[r2SCAN] VNi4Al3 [#123]: density of states at the Fermi energy = 0.53 per eV per atom
[r2SCAN+rVV10] TlInBr4 [#13]: average net Bader charge per Tl atom = 0.72 e, average net Bader charge per In atom = 1.46 e, average net Bader charge per Br atom = -0.54 e
[HSE06] thortveitite (Sc2Si2O7) [C2/m]: volume per atom = 11.5 A^3/atom [expt.: volume 11.47 Å³/atom (diffraction)]
[r2SCAN] Sr2Pd4In3Ge [P-4m2]: partial DOS of Sr 4d states at E_F per eV and Sr atom = 0.43, partial DOS of Pd 4d states at E_F per eV and Pd atom = 0.22, partial DOS of In 5s states at E_F per eV and In atom = 0.090, partial DOS of In 5p states at E_F per eV and In atom = 0.54, partial DOS of Ge 4s states at E_F per eV and Ge atom = 0.047, partial DOS of Ge 4p states at E_F per eV and Ge atom = 0.64
[r2SCAN] WNi3 [#194]: volume per atom = 11.6 A^3/atom
[HSE06] NbPO5 [P4/nmm]: calculated largest E_g near the Fermi energy = 4.887 eV, calculated HOMO-LUMO gap = 4.887 eV
[r2SCAN] Ba2Mg(BO3)2 [R-3m], (0001) surface: surface formation energy = 0.44 J/m^2
[r2SCAN] Sr3Ir2H12 [P-3m1]: bulk elastic modulus = 44 GPa
[r2SCAN] ScMgIr [#189]: unscreened Drude plasma energy = 3.43 eV, lowest principal unscreened plasma frequency = 3.36 eV, energy of the lowest plasmon mode = 10.26 eV, −ε_1/ε_2 at 633 nm = 0.12, solar absorptivity of the opaque material = 40 %, visible transmittance T_vis at a film thickness of 10 nm = 22 %
[r2SCAN] 51R-SiC [#160], at a temperature of 300 K: cutoff frequency for 50% of the phonon heat transport in 100 nm grains = 298 1/cm, cutoff frequency for 90% of the phonon heat transport in 100 nm grains = 461 1/cm
[r2SCAN] lead barysilite (Pb3Si2O7): n-type DOS effective mass = 1.4 m0, effective conduction band density of states (300 K) = 4.2e+19 cm⁻³, energy difference between the first and second conduction bands = 0.14 eV, hole effective mass = 2.0 m0, m_h* (DOS) = 2.0 m0, VB effective density of states at room temperature = 7e+19 cm⁻³
[r2SCAN] SrNbTeO6 [#163]: visible transmittance T_vis at a film thickness of 10 nm = 79 %, hyperbolic window width = 0.35 eV, mean imaginary part of the interband dielectric function from 800 to 2500 nm = 0.19